- Ba3In2Cl2O5 (I4/mmm, Z = 2, diffraction): cell volume (lab-measured) 447.3 Å³
- FeBW (Pnma, 12 atoms per cell, 300 K, synchrotron powder X-ray diffraction): cell volume (lab-measured) 125.6 Å³
- Ge2Bi2Te5 (trigonal, P-3m1, Z = 1, 293 K): cell volume (lab-measured) 278.1 Å³
- Na3C3N3O3 (R-3c, hexagonal axes, Z = 6, single crystal, single-crystal X-ray diffraction): cell volume (lab-measured) 780.1 Å³
- MgFe2O4 (spinel, Fd-3m, Z = 8, fraction of Mg on A sites 0.12): cell volume (lab-measured) 591.6 Å³
- YMn2Si2 (ThCr2Si2 type, I4/mmm, 10 atoms per cell, powder, X-ray diffraction): cell volume (lab-measured) 160.8 Å³
- V (Im-3m, 2 atoms per cell, 293 K): cell volume (lab-measured) 28.07 Å³
- Rh2CoSn (tetragonal, I4/mmm, 8 atoms per cell, 293 K): cell volume (lab-measured) 116.9 Å³
- KC2O3N10H3 (P21/c, 76 atoms per cell, 170 K, diffraction): cell volume (lab-measured) 889.4 Å³
- Li2O2 (P63/mmc, Z = 2, experimental geometry quoted from Föppl): cell volume (lab-measured) 65.4 Å³
- DyFeSi (PbFCl type, P4/nmm, 6 atoms per cell): cell volume (lab-measured) 105.8 Å³
- MgCr2O4 (spinel, Fd-3m, 56 atoms per cell): cell volume (lab-measured) 569.7 Å³